Crystal & Space group & lab value & Method & Vibrational entropy (50 K) [J/(mol K)] & Vibrational entropy (100 K) [J/(mol K)] & Vibrational entropy (200 K) [J/(mol K)] & Vibrational entropy (298 K) [J/(mol K)] & Vibrational entropy (600 K) [J/(mol K)] & Vibrational entropy (1000 K) [J/(mol K)] \\
\hline
Cu₂MgSe₄Si & Pmn2₁ & - & r2SCAN & 36.8 & 100.0 & 202.4 & 273.6 & 406.4 & 507.2 \\
Ca3YTi4O12 & Pm & - & r2SCAN+U & 12 & 70 & 228 & 370 & 678 & 922 \\
AgScTe2 & P-421m & - & r2SCAN+rVV10 & 31.2 & 75.6 & 136.0 & 174.0 & 242.8 & 293.6 \\
hexagonal GdH₃O₃ & - & standard entropy = 126.6 J/(mol K) (298.15 K, low-temperature calorimetry) & r2SCAN & 8.4 & 26.6 & 71.4 & 110.6 & 198.8 & 272.3 \\